HSE06@PBE gives ordered Al0.5Ga1.5O3 (space group Cm, no. 8) (+0.75% isotropic strain within the (001) plane) a calculated VBM–CBM gap of 4.4 eV. Experiment gives Al0.5Ga1.5O3 (alloy, monoclinic beta, C2/m) a band gap of 5.15 eV (film, XPS energy loss onset).
r2SCAN predicts that Er4InSb5 (space group R-3m, no. 166) has a ρ of 8.01 g/cm³, an energy relative to competing phases of 115 meV/atom and a DOS at the Fermi level of 0.25 per eV per atom.
PBE gives Ta4AlGe (space group P4/mcc, no. 124) a ρ of 13.29 g/cm³, an energy of cohesion of 6.85 eV per atom and a DOS at the Fermi level of 0.58 per eV per atom.
PBEsol predicts that cubic BAs (space group F-43m) (-1.5% uniaxial strain along [110]) has a V/N of 13 Å³ per atom. Measurements on unstrained BAs (F-43m) find a volume of 13.63 Å³/atom (diffraction).
PBEsol gives Ba2VO3F3 (space group Cm, no. 8) a ρ of 5.48 g/cm³.
r²SCAN+rVV10 predicts that Gd2SnI2 (space group P-3m1, no. 164) has a ρ of 6.34 g/cm³, an energy relative to competing phases of -24 meV/atom and an energy of cohesion of 4.27 eV per atom.
PBE+D3(BJ) gives NaZn3 (space group Pm-3m) a bulk modulus of 45 GPa.
r²SCAN+rVV10 gives Na3Bi (space group Fm-3m) a net magnetization of 0.0 Bohr magnetons per atom.
r²SCAN+rVV10 gives beta-divanadium nitride a ρ of 6.25 g/cm³, an energy relative to competing phases of -119 meV/atom, an energy of cohesion of 6.03 eV per atom and a DOS at the Fermi level of 0.51 per eV per atom. Experimentally, it has a density of 5.99 g/cm³.
r²SCAN+rVV10 gives ordered K1.5Na1.5Sb (space group P2_1/m, no. 11) a calculated VBM–CBM gap of 0.8 eV.
r2SCAN gives Lu3BC3 (space group P4/mmm, no. 123) a net magnetization of 0.0 Bohr magnetons per atom.
r2SCAN gives NaCaVO4 (space group Cmcm, no. 63) a ρ of 3.05 g/cm³, an energy relative to competing phases of 13 meV/atom and an energy of cohesion of 5.59 eV per atom.